Computed values

DFT (PBEsol) predicts that BaCo2As2 in I4/mmm, #139 has a V/N of 18.7 Å3/atom.

vdW-DF2 gives CuGa2PSe2 in I-4m2 a V/N of 24.7 Å3/atom.

r2SCAN meta-GGA gives SrLaAlGeO6 in F-43m, #216 a V/N of 10.9 Å3/atom.

DFT (PBEsol) gives YScCSe in P-3m1, #164 a V/N of 17.7 Å3/atom.

r²SCAN+U gives Ba2CoF6 in P-1, #2 a V/N of 15.1 Å3/atom.

r2SCAN meta-GGA predicts that Y4AlS3 in Cmmm has a V/N of 22.7 Å3/atom.

DFT (PBEsol) gives Zr2CrMnFe2 in Cmcm, #63 a V/N of 13.9 Å3/atom.

r2SCAN meta-GGA gives In3Ga3PSb5 in Pm, #6 (uniaxial strain ∥ [001]: +0.8%) a V/N of 30.5 Å3/atom.

r2SCAN meta-GGA gives MnRh4Al3 in Pmmm, #47 a V/N of 13.4 Å3/atom.

r2SCAN meta-GGA predicts that ordered Mg0.5Hg0.5O in R-3m, #166 (uniaxial strain ∥ [0001]: -1.2%) has a V/N of 13.3 Å3/atom.

r²SCAN+rVV10 predicts that As2O5 in P212121 has a V/N of 12.1 Å3/atom. Experimentally, As2O5 (P212121) has a volume of 12.07 Å³/atom (diffraction).

MS0 gives TiWGe in I4mm, #107 a V/N of 15.3 Å3/atom.

r2SCAN meta-GGA predicts that SmRh3O6 in C2/m, #12 has a V/N of 12.8 Å3/atom.

DFT-LDA predicts that ordered BaSe0.8Te0.2 in I4/m, #87 has a V/N of 35.3 Å3/atom.

rVV10 predicts that Li2MoO3(TeO3) in P2_1/c, #14 has a V/N of 12.4 Å3/atom. When Li2MoO3(TeO3) (P21/c) is measured, the volume is 12.17 Å³/atom (293 K, diffraction).

DFT (PBEsol) predicts that FeRuGa in P21/m has a V/N of 12.6 Å3/atom.